Pd₃YH in P6₃/mmc, No. 194
functional: r2SCAN, harmonic
ω_upper/ω_lower of the lowest phonon gap (r2SCAN, 1 if none): 3.43
r2SCAN-calculated energy of zero-point motion: 56.2 meV per atom
r2SCAN phonon entropy Sph(298 K): 155.5 J/(mol K)

TlRbSe₂ in I4/mcm, No. 140, element: Rb
functional: r2SCAN+rVV10, harmonic
ω_upper/ω_lower of the lowest phonon gap (r2SCAN, 1 if none): 1.12
r2SCAN-calculated energy of zero-point motion: 18.7 meV per atom
r2SCAN phonon entropy Sph(298 K): 187.2 J/(mol K)
average vibrational frequency of Rb (r2SCAN): 78 cm-1
rubidium mean force constant ⟨F⟩ calculated with r2SCAN: 33 N/m
one-dimensional root-mean-square displacement of rubidium at 0 K from r2SCAN: 0.053 angstrom

fergusonite NbSmO₄
functional: r2SCAN, harmonic
ω_upper/ω_lower of the lowest phonon gap (r2SCAN, 1 if none): 1.12
r2SCAN-calculated energy of zero-point motion: 66.4 meV per atom
r2SCAN phonon entropy Sph(298 K): 121.2 J/(mol K)

BeLiBO₃ in P1̄, No. 2
functional: r2SCAN, harmonic
ω_upper/ω_lower of the lowest phonon gap (r2SCAN, 1 if none): 1.05
r2SCAN-calculated energy of zero-point motion: 112.4 meV per atom
r2SCAN phonon entropy Sph(298 K): 63.6 J/(mol K)

BaFrP in P4/nmm, No. 129, element: Ba
functional: r2SCAN+rVV10, harmonic
ω_upper/ω_lower of the lowest phonon gap (r2SCAN, 1 if none): 1.5
r2SCAN-calculated energy of zero-point motion: 17.5 meV per atom
r2SCAN phonon entropy Sph(298 K): 157.5 J/(mol K)
lattice specific heat at 298 K in the harmonic approximation (r2SCAN): 72.9 J/(mol K)
average vibrational frequency of Ba (r2SCAN): 79 cm-1

AlB2-type TiB₂ in P6/mmm, No. 191
functional: r2SCAN, harmonic
ω_upper/ω_lower of the lowest phonon gap (r2SCAN, 1 if none): 1.17
r2SCAN-calculated energy of zero-point motion: 103.4 meV per atom
r2SCAN phonon entropy Sph(298 K): 27.6 J/(mol K)
lab value: standard entropy = 28.49 J/(mol K) (AlB2 type, 298 K)

Co₂C₃N₆ in R3̄c, No. 167
functional: r2SCAN, harmonic
ω_upper/ω_lower of the lowest phonon gap (r2SCAN, 1 if none): 1.02
r2SCAN-calculated energy of zero-point motion: 120.8 meV per atom
r2SCAN phonon entropy Sph(298 K): 129 J/(mol K)

AlSmO₃ in Pnma, No. 62
functional: r2SCAN, harmonic
ω_upper/ω_lower of the lowest phonon gap (r2SCAN, 1 if none): 1.11
r2SCAN-calculated energy of zero-point motion: 73.0 meV per atom
r2SCAN phonon entropy Sph(298 K): 85.0 J/(mol K)

stannite SnHgCu₂Te₄, element: Cu
functional: r2SCAN, harmonic
ω_upper/ω_lower of the lowest phonon gap (r2SCAN, 1 if none): 1
r2SCAN-calculated energy of zero-point motion: 20.1 meV per atom
r2SCAN phonon entropy Sph(298 K): 362.4 J/(mol K)
average vibrational frequency of Cu (r2SCAN): 119 cm-1
copper mean force constant ⟨F⟩ calculated with r2SCAN: 61 N/m
one-dimensional root-mean-square displacement of copper at 0 K from r2SCAN: 0.0536 angstrom

IrLu₂H₂ in I4/mmm, No. 139
functional: r2SCAN, harmonic
ω_upper/ω_lower of the lowest phonon gap (r2SCAN, 1 if none): 5.82
r2SCAN-calculated energy of zero-point motion: 95.3 meV per atom
r2SCAN phonon entropy Sph(298 K): 125.0 J/(mol K)

SrMg2N2 in P-3m1
functional: r2SCAN, harmonic
ω_upper/ω_lower of the lowest phonon gap (r2SCAN, 1 if none): 1
r2SCAN-calculated energy of zero-point motion: 59.8 meV per atom
r2SCAN phonon entropy Sph(298 K): 99.0 J/(mol K)

TiTeS in P3m1
functional: r2SCAN+rVV10, harmonic
ω_upper/ω_lower of the lowest phonon gap (r2SCAN, 1 if none): 1.11
r2SCAN-calculated energy of zero-point motion: 34.8 meV per atom
r2SCAN phonon entropy Sph(298 K): 94.8 J/(mol K)
lattice specific heat at 298 K in the harmonic approximation (r2SCAN): 69.0 J/(mol K)

VMg₂F₆ in P4₂/mnm, No. 136
functional: harmonic phonons (r2SCAN, with PBE+U's Born charges)
ω_upper/ω_lower of the lowest phonon gap (r2SCAN, 1 if none): 1
r2SCAN-calculated energy of zero-point motion: 58.3 meV per atom
r2SCAN phonon entropy Sph(298 K): 178.2 J/(mol K)
lattice specific heat at 298 K in the harmonic approximation (r2SCAN): 182.7 J/(mol K)

marcasite FeTe₂, element: Te
functional: r2SCAN+rVV10, harmonic
ω_upper/ω_lower of the lowest phonon gap (r2SCAN, 1 if none): 1.17
r2SCAN-calculated energy of zero-point motion: 33.5 meV per atom
r2SCAN phonon entropy Sph(298 K): 93.6 J/(mol K)
average vibrational frequency of Te (r2SCAN): 147 cm-1
tellurium mean force constant ⟨F⟩ calculated with r2SCAN: 177 N/m
one-dimensional root-mean-square displacement of tellurium at 0 K from r2SCAN: 0.0316 angstrom
lab value: standard entropy = 100.2 J/(mol K) (298.15 K, calorimetry)

Au₃KS₂ in P3̄m1, No. 164, element: K
functional: r2SCAN, harmonic
ω_upper/ω_lower of the lowest phonon gap (r2SCAN, 1 if none): 2.64
r2SCAN-calculated energy of zero-point motion: 24.8 meV per atom
r2SCAN phonon entropy Sph(298 K): 288.0 J/(mol K)
average vibrational frequency of K (r2SCAN): 54 cm-1
potassium mean force constant ⟨F⟩ calculated with r2SCAN: 7 N/m
one-dimensional root-mean-square displacement of potassium at 0 K from r2SCAN: 0.0928 angstrom

ScSrLiF₆ in P3̄1c, No. 163
functional: r2SCAN, harmonic
ω_upper/ω_lower of the lowest phonon gap (r2SCAN, 1 if none): 1.02
r2SCAN-calculated energy of zero-point motion: 49.2 meV per atom
r2SCAN phonon entropy Sph(298 K): 228.6 J/(mol K)

ScY₇O₁₂ in R3̄, No. 148
functional: r2SCAN, harmonic
ω_upper/ω_lower of the lowest phonon gap (r2SCAN, 1 if none): 1.03
r2SCAN-calculated energy of zero-point motion: 60.9 meV per atom
r2SCAN phonon entropy Sph(298 K): 388 J/(mol K)

cubic CaZrF6 in Fm-3m
functional: r2SCAN, harmonic
ω_upper/ω_lower of the lowest phonon gap (r2SCAN, 1 if none): 1.19
r2SCAN-calculated energy of zero-point motion: 46.6 meV per atom
r2SCAN phonon entropy Sph(298 K): 235.2 J/(mol K)

TiBa₂O₄ in C2/m, No. 12
functional: r2SCAN, harmonic
ω_upper/ω_lower of the lowest phonon gap (r2SCAN, 1 if none): 1.04
r2SCAN-calculated energy of zero-point motion: 53.9 meV per atom
r2SCAN phonon entropy Sph(298 K): 189.0 J/(mol K)
lab value: TiBa2O4 (P21/c): standard entropy = 47 cal/(mol K) (298.16 K, low-temperature calorimetry)

LiPdH in P4/mmm, element: H
functional: r2SCAN, harmonic
ω_upper/ω_lower of the lowest phonon gap (r2SCAN, 1 if none): 1.42
r2SCAN-calculated energy of zero-point motion: 89.0 meV per atom
r2SCAN phonon entropy Sph(298 K): 58.8 J/(mol K)
average vibrational frequency of H (r2SCAN): 973 cm-1
hydrogen mean force constant ⟨F⟩ calculated with r2SCAN: 65 N/m
one-dimensional root-mean-square displacement of hydrogen at 0 K from r2SCAN: 0.142 angstrom

NaBa3SbO6 in R-3c, element: Sb
functional: r2SCAN, harmonic
ω_upper/ω_lower of the lowest phonon gap (r2SCAN, 1 if none): 1.04
r2SCAN-calculated energy of zero-point motion: 49.8 meV per atom
r2SCAN phonon entropy Sph(298 K): 284 J/(mol K)
average vibrational frequency of Sb (r2SCAN): 234 cm-1
antimony mean force constant ⟨F⟩ calculated with r2SCAN: 537 N/m
one-dimensional root-mean-square displacement of antimony at 0 K from r2SCAN: 0.0296 angstrom

BaLa2PtO5 in P4/mbm, element: Ba
functional: r2SCAN, harmonic
ω_upper/ω_lower of the lowest phonon gap (r2SCAN, 1 if none): 1.27
r2SCAN-calculated energy of zero-point motion: 47.5 meV per atom
r2SCAN phonon entropy Sph(298 K): 252.9 J/(mol K)
average vibrational frequency of Ba (r2SCAN): 81 cm-1
barium mean force constant ⟨F⟩ calculated with r2SCAN: 64 N/m
one-dimensional root-mean-square displacement of barium at 0 K from r2SCAN: 0.041 angstrom

RbBF4 in I-4
functional: r2SCAN, harmonic
ω_upper/ω_lower of the lowest phonon gap (r2SCAN, 1 if none): 2.17
r2SCAN-calculated energy of zero-point motion: 72.8 meV per atom
r2SCAN phonon entropy Sph(298 K): 165.0 J/(mol K)
lattice specific heat at 298 K in the harmonic approximation (r2SCAN): 108.6 J/(mol K)

GeIr2Se2S in P21, element: Ge
functional: r2SCAN+rVV10, harmonic
ω_upper/ω_lower of the lowest phonon gap (r2SCAN, 1 if none): 1.06
r2SCAN-calculated energy of zero-point motion: 40.0 meV per atom
r2SCAN phonon entropy Sph(298 K): 163.2 J/(mol K)
average vibrational frequency of Ge (r2SCAN): 219 cm-1
germanium mean force constant ⟨F⟩ calculated with r2SCAN: 220 N/m
one-dimensional root-mean-square displacement of germanium at 0 K from r2SCAN: 0.0345 angstrom

Be₂SiON₂ in I4̄m2, No. 119
functional: r2SCAN, harmonic
ω_upper/ω_lower of the lowest phonon gap (r2SCAN, 1 if none): 1
r2SCAN-calculated energy of zero-point motion: 116.9 meV per atom
r2SCAN phonon entropy Sph(298 K): 42.0 J/(mol K)

CuLiF₄ in Cmmm, No. 65
functional: harmonic phonons (r2SCAN, with PBEsol's Born charges)
ω_upper/ω_lower of the lowest phonon gap (r2SCAN, 1 if none): 1
r2SCAN-calculated energy of zero-point motion: 58.2 meV per atom
r2SCAN phonon entropy Sph(298 K): 123.0 J/(mol K)
lattice specific heat at 298 K in the harmonic approximation (r2SCAN): 121.8 J/(mol K)

K2Pb2S3 in I213
functional: r2SCAN, harmonic
ω_upper/ω_lower of the lowest phonon gap (r2SCAN, 1 if none): 1.49
r2SCAN-calculated energy of zero-point motion: 23.7 meV per atom
r2SCAN phonon entropy Sph(298 K): 298.9 J/(mol K)

Mg₃BaCsP₃ in P4/nmm, No. 129, element: Ba
functional: r2SCAN+rVV10, harmonic
ω_upper/ω_lower of the lowest phonon gap (r2SCAN, 1 if none): 1
r2SCAN-calculated energy of zero-point motion: 37.0 meV per atom
r2SCAN phonon entropy Sph(298 K): 256.0 J/(mol K)
average vibrational frequency of Ba (r2SCAN): 61 cm-1
barium mean force constant ⟨F⟩ calculated with r2SCAN: 36 N/m

RbOH·2H₂O in I4mm, No. 107
functional: r2SCAN+rVV10, harmonic
ω_upper/ω_lower of the lowest phonon gap (r2SCAN, 1 if none): 1.04
r2SCAN-calculated energy of zero-point motion: 195.5 meV per atom
r2SCAN phonon entropy Sph(298 K): 152.1 J/(mol K)

PbCaSr in Pnma, No. 62, element: Sr
functional: r2SCAN, harmonic
ω_upper/ω_lower of the lowest phonon gap (r2SCAN, 1 if none): 1.26
r2SCAN-calculated energy of zero-point motion: 18.9 meV per atom
r2SCAN phonon entropy Sph(298 K): 137.7 J/(mol K)
average vibrational frequency of Sr (r2SCAN): 86 cm-1
strontium mean force constant ⟨F⟩ calculated with r2SCAN: 42 N/m
one-dimensional root-mean-square displacement of strontium at 0 K from r2SCAN: 0.0498 angstrom

Pb2BrCl3 in R3m
functional: r2SCAN+rVV10, harmonic
ω_upper/ω_lower of the lowest phonon gap (r2SCAN, 1 if none): 1
r2SCAN-calculated energy of zero-point motion: 18.6 meV per atom
r2SCAN phonon entropy Sph(298 K): 286.8 J/(mol K)

Ru₂ScSb in Fm3̄m, No. 225, element: Sb
functional: r2SCAN, harmonic
ω_upper/ω_lower of the lowest phonon gap (r2SCAN, 1 if none): 1.23
r2SCAN-calculated energy of zero-point motion: 35.8 meV per atom
r2SCAN phonon entropy Sph(298 K): 116.0 J/(mol K)
lattice specific heat at 298 K in the harmonic approximation (r2SCAN): 92.4 J/(mol K)
average vibrational frequency of Sb (r2SCAN): 161 cm-1
one-dimensional root-mean-square displacement of antimony at 298 K from r2SCAN: 0.056 angstrom